r2SCAN with spin–orbit coupling predicts that Tl4I3F (space group Immm) has a valence spin splitting of 0.00 meV, a valence spin splitting coefficient α of 0.00 eV Å, a conduction spin splitting of 0.00 meV and a conduction spin splitting coefficient α of 0.00 eV Å.
HSE06+BSE predicts that YAP (yttrium orthoaluminate) (+3% (100) biaxial strain) has a binding energy of the lowest direct exciton of 0.638 eV, an energy of the lowest bright exciton of 6.403 eV and a refractive index at 589 nm with excitons of 2.045. In experiments on unstrained YAlO3 (Pnma), the refractive index is 1.95.
DFT (r2SCAN) predicts that MgVO(AsO4) (space group P212121) has a nearest neighbours (As–O) of 1.67 Å, a nearest neighbours (V–O) of 1.87 Å and a nearest neighbours (Mg–O) of 1.94 Å.
DFT (LDA) predicts that magnesium sulfide (space group F-43m, no. 216) has an energy relative to the P42/mnm structure of -24.21 meV/atom.
DFT (r2SCAN) gives Bi2GeO5 (space group Cm) (remark: signs depend on the cell's orientation) a Pockels coefficient (r21) of -1.21 pm/V, a Pockels coefficient (r51) of -1.13 pm/V, a Pockels coefficient (r53) of 0.92 pm/V and a Pockels coefficient (r23) of -0.65 pm/V.
rev-vdW-DF2 gives BaCuGa (space group P213, no. 198) a density of 5.85 g/cm³, an energy above competing phases of -38 meV/atom and a states at Fermi level of 0.25 per eV per atom.
DFT (r2SCAN) gives Nd3Ge2Si4N11 (space group P4bm, no. 100) a bulk modulus of 144 GPa.
DFT (r2SCAN) gives AgAu4Zn3 (space group I4/mmm, no. 139) a colour CIELAB (L*) of 89, a colour CIELAB (a*) of 2, a colour CIELAB (b*) of 6 and a colour CIELAB (C*) of 6.
r2SCAN with HSE06 band edges predicts that substitutional Ho on the Li site in Li2(OH)I (space group Pnma, no. 62) has a zero phonon line (hole capture at charge +1) of 3.44 eV, a relaxation energy (hole capture at charge +1) of 0.96 eV, a mean phonon energy (hole capture at charge +1) of 35 meV, a classical barrier to nonradiative capture (hole capture at charge +1) of 1.61 eV, an emission peak if radiative (hole capture at charge +1) of 2.48 eV and an emission width at 300 K (hole capture at charge +1) of 0.56 eV.
DFT (r2SCAN) predicts that Hf4IrCu3 (space group Pmmm) has a states at Fermi level with spin-orbit coupling of 0.90 per eV per atom and a cohesive energy with spin-orbit coupling of 5.63 eV/atom.
r2SCAN+rVV10 gives Al5Se8 (space group F-43m, no. 216) a shear modulus of 15 GPa and a Young's modulus of 41 GPa.
DFT (r2SCAN) predicts that LuOsB4 (space group Pbam) has a resistivity times mean free path along worst axis of 33.3 ×10⁻¹⁶ Ω m².
WC gives HfMoV4 (space group F-43m, no. 216) a density of states within about 0.2 eV of the Fermi level of 1.580 states/eV per atom.
DFT (r2SCAN) gives Zn2InVO6 (space group C2/c, no. 15) a mean Bader charge (Zn) of 1.37 e, a mean Bader charge (In) of 1.98 e, a mean Bader charge (V) of 2.25 e and a mean Bader charge (O) of -1.16 e.
r2SCAN+rVV10 predicts that HfMo2(110) deposited on HfO2(010) [Pbca] (remark: this method failed a lab check: work of separation) has a work of separation of 2.79 J/m².
M11-L gives BaSCl (space group C2/m, no. 12) a calculated smallest direct gap of 2.220 eV.
hybrid DFT (HSE06) gives a nanosheet of Hf2ZrS4Se2 an ionization potential of 6.75 eV.
DFT (r2SCAN) gives ZrIn2 (space group I41/amd, no. 141) a lattice constant a of 4.407 Å, a lattice constant c of 27.41 Å, a density of 8.007 g/cm³ and a mean distance to the nearest neighbour of 3.027 Å. Measurements on ZrIn2 (I41/amd) find a = 4.385, c = 27.23 Å (cell quoted from ICSD 640720).
DFT (r2SCAN) gives hexagonal close-packed aluminum(10-11) (15.3-Å-thick slab) a mean distance to the nearest neighbour of 2.820 Å, a distance between the film's outermost nuclei of 13.39 Å and a shortest distance between two atoms of 2.818 Å.
r2SCAN+rVV10 with HSE06 band edges gives substitutional Cl on the Se site in Ba2TeSe2 (space group I4/mmm, no. 139) a transition level above valence band (+1/0) of 1.16 eV, a transition level below conduction band (+1/0) of 0.81 eV, a transition level above valence band (0/-1) of 1.20 eV and a transition level below conduction band (0/-1) of 0.77 eV.
r2SCAN+rVV10 with HSE06 band edges predicts that antisite S on the Se sublattice in ordered SrSe0.2S0.8 (space group C2/m, no. 12) (growth conditions most conducive to defect formation) has a formation energy with Fermi level at valence band top (charge +1) of -0.03 eV and a formation energy with Fermi level at valence band top (charge 0) of -0.03 eV.
r2SCAN+U predicts that Sr4Fe3MoO12 (space group Im-3m, no. 229) has a field gradient Vzz (Mo) of -2.21 ×10²¹ V/m², a field gradient's asymmetry (Mo) of 0.00, a quadrupole coupling size (Mo) of 1.18 MHz and a highest NQR line (Mo) of 0.353 MHz.
DFT (r2SCAN) predicts that CrCoRh2 (space group I4/mmm, no. 139) has an absorption of a small sphere in water (400 to 700 nm) of 10 μm²/μm³ and an absorption of a small sphere in water (700 to 1350 nm) of 3.0 μm²/μm³.
DFT (r2SCAN) predicts that MgB9N (space group R-3m, no. 166) has a mean Bader basin volume (Mg) of 5.6 Å³, a mean Bader basin volume (B) of 7.5 Å³ and a mean Bader basin volume (N) of 13.2 Å³.
r2SCAN+rVV10 predicts that LaCd(110) deposited on Cu2CdGeSe4(001) (remark: this method failed a lab check: work of separation) has a work of separation of 1.97 J/m².
r2SCAN+U gives Li23CuMn4Cl32 (space group C2/m, no. 12) a shear modulus of 19 GPa and a Young's modulus of 47 GPa.
DFT (r2SCAN) predicts that Ti4FeZn3 (space group P4/mmm) has a resistivity times mean free path along worst axis of 297 ×10⁻¹⁶ Ω m².
DFT (r2SCAN) predicts that VCoAl5 (space group P4/mmm, no. 123) has a colour CIELAB (L*) of 75, a colour CIELAB (a*) of 3, a colour CIELAB (b*) of 4 and a colour CIELAB (C*) of 5.
DFT (r2SCAN) gives SrNi3Zn6 (space group R3m, no. 160) a mean Bader charge (Sr) of 1.29 e, a mean Bader charge (Ni) of -0.45 e and a mean Bader charge (Zn) of 0.01 e.
r2SCAN with spin–orbit coupling gives Sr2MgSb2 (space group Cmc21, no. 36) (remark: The undoped crystal's own electrons and holes change the coefficient by 10 μV/K or more up to 10¹⁸ per cm³ at 900 K, and the second set's often at heavier doping and lower temperature too. Those values hang on the gap, and on giving electrons and holes the same relaxation time. r2SCAN usually makes a gap too narrow. HSE06 gives these bands a gap of 1.17 eV) a undoped carriers of each sign (600 K) of 1.6e+15 per cm³ and a undoped carriers of each sign (900 K) of 8.9e+16 per cm³.
r2SCAN+rVV10 predicts that Sr3TaAs3O (space group Pnma, no. 62) (absolute temperature 600 K) has a frequency below which heat is carried (50%) of 37 cm-1 and a frequency below which heat is carried (90%) of 84 cm-1.
HSE06 with spin–orbit coupling predicts that the Al0.75Ga0.25As0.625Sb0.375/Ga0.75In0.25As heterojunction (substrate: InP(001)) has an electron barrier from the first layer into the second of -0.854 eV, a hole barrier from the first layer into the second of -0.066 eV, a calculated first layer's gap of 1.528 eV and a calculated second layer's gap of 0.609 eV.